First-principles data

With DFT-r2SCAN, we obtain for RbNp3O9 (No. 6) a CBM effective mass of 1.90 mₑ.
Calculations on C22H28MgN2O10 (No. 2) with r2SCAN+rVV10 yield a hole effective mass at 21° from the a axis of 2.7 mₑ and a hole effective mass along [10−1] of 4.1 mₑ.
Calculations on the (011) facet of Cu12Sb3AsS16 (No. 38) (Cu6SbAs termination above 2 S and, on the other side, 7 S termination above S) with DFT-r2SCAN yield a surface energy averaged over both terminations of 0.33 J/m2 and a mean direction-averaged surface stress (tensile positive) of 0.5 N/m.
With DFT-r2SCAN, we obtain for ordered Hg0.5Cd0.25Zn0.25S (No. 121) an ordinary refractive index of 2.702 and a n (E ∥ c) of 2.671.
Calculations on substitutional zinc on the indium site neighboring an interstitial hydrogen atom (Zn_In–H_i) in cubic diindium trioxide with DFT-HSE06 yield an Eb for Zn_In⁰ + H_i⁺ ⇌ (Zn_In-H_i)⁺ (energy released on pairing) of 0.47 eV and an Eb for Zn_In⁻ + H_i⁺ ⇌ (Zn_In-H_i)⁰ (energy released on pairing) of 0.86 eV.
With DFT-r2SCAN, we obtain for Ba2Rh2In (No. 15) an imaginary dielectric function ε2 (interband only) at 3 eV of 14 and an imaginary dielectric function ε2 (interband only) at 5 eV of 3.2.
Calculations on PrFe(CN)6·4H2O (No. 63) with DFT-HSE06 (remark: 4f levels left out) yield a calculated direct gap Eg^dir of 3.03 eV.
With DFT-r2SCAN, we obtain for Al2GeO5 (Pnnm) a linear pressure coefficient of Eg of 23.8 meV/GPa, a calculated slope of Eg versus the natural logarithm of volume of -3.54 eV, a calculated direct-gap volume deformation potential aV of -3.54 eV and a K of 149 GPa.
Calculations on substitutional germanium on the arsenic site (Ge_As) in BeAlAsTe (No. 29) with the study of a defect (r2SCAN, against HSE06's band edges) yield an E_f(defect) at EF = (EV + EC)/2 for the most favorable chemical potentials of 0.46 eV.
With DFT-r2SCAN, we obtain for CrFePt6 (No. 123) (-1.6% isotropic strain within the (110) plane) a lattice strain Δd/d0 of the (110) planes of 1.888 %.
With DFT-r2SCAN, we obtain for FeSi4P4 (P1) (remark: signs depend on the cell's orientation) a piezoelectric constant e31 of 0.04 C/m2, a piezoelectric constant e32 of 0.02 C/m2, a piezoelectric constant e33 of 0.10 C/m2, a piezoelectric constant e34 of 0.10 C/m2, a piezoelectric constant e35 of -0.08 C/m2 and a piezoelectric constant e36 of 0.03 C/m2.
With DFT (LDA), we obtain for ZrIrGa5 (No. 123) a density of states within about 0.2 eV of the Fermi energy of 0.368 states/eV per atom.
Calculations on Ca2H3B5O11 (C2) with DFT-r2SCAN yield a n(H 1s) per atom summed over filled states of 0.3, a hydrogen 1s band centre (filled states only, valence band top at zero) of -5.53 eV, a n(B 2p) per atom summed over filled states of 1.1, a boron 2p band centre (filled states only, valence band top at zero) of -5.15 eV, a n(O 2p) per atom summed over filled states of 5.0 and an oxygen 2p band centre (filled states only, valence band top at zero) of -2.86 eV.
Calculations on ordered inverse spinel magnesium indate (No. 91) with DFT-r2SCAN yield a gravimetric heat capacity (T = 300 K) of 0.433 J/g·K.
Calculations on Cu3GeO4 (No. 8) with DFT-HSE06 yield a calculated direct gap Eg^dir of 0.43 eV.
Calculations on substitutional arsenic on the tellurium site (As_Te) in Ag2HgSiTe2Se2 (No. 5) with r2SCAN+rVV10, against HSE06's band edges yield a donor ionization energy ΔED from the conduction band edge of 0.89 eV, an energy of the defect's acceptor level (E_VBM = 0) of 0.11 eV and a deepest defect transition level, from the nearer of the VBM and CBM of 0.11 eV.
Calculations on Pb4SnTeS4 (No. 160) with DFT-HSE06 yield a calculated direct gap Eg^dir of 0.65 eV, a calculated band gap in the presence of spin-orbit coupling of 0.20 eV and a calculated smallest same-k valence-to-conduction gap with SOC of 0.22 eV.
Calculations on ZnSe (zinc monoselenide) (No. 160) ((0001) biaxial strain, ε∥ = +2%, ε⊥ = 0) with Stillinger-Weber (force field) (remark: without LO-TO splitting) yield a top zone-centre optical mode of 326 1/cm. As measured, unstrained ZnSe (zinc blende, F-43m) has a highest zone-centre phonon of 205 cm⁻¹ (powder, 300 K, Raman scattering).
Calculations on ordered Mg0.5Zn0.5S0.75Te0.25 (No. 65) with DFT-PBEsol yield a cell volume per atom of 18 Å³ per atom.
With DFT-HSE06, we obtain for α-caesium antimony chloride (No. 150) (at the r2SCAN+rVV10 geometry) a calculated bandgap of 2.9 eV. Experiment gives it an optical gap of 2.96 eV (powder, diffuse reflectance).
With DFT-r2SCAN, we obtain for Y4GaCTe (No. 63) a cell volume per atom of 25 Å³ per atom.
Calculations on MnIr2 (No. 65) (+3.6% strain along the [010] axis, no transverse cell relaxation) with DFT-PBEsol yield a wavenumber of the lowest-lying optical phonon at the Brillouin zone centre (negative if imaginary) of 94.75 1/cm.
Calculations on Ni3Cu13 (Amm2) with DFT-r2SCAN yield a maximum ρλ over the transport axes of 9.95 ×10⁻¹⁶ Ω m².
With DFT (LDA), we obtain for CoPtCu4 (No. 164) a density of states within about 0.2 eV of the Fermi energy of 0.616 states/eV per atom, a spin polarization ratio near the Fermi energy of -45.47 % and a maximum spin magnetic moment on a single atom of 1.510 Bohr magnetons.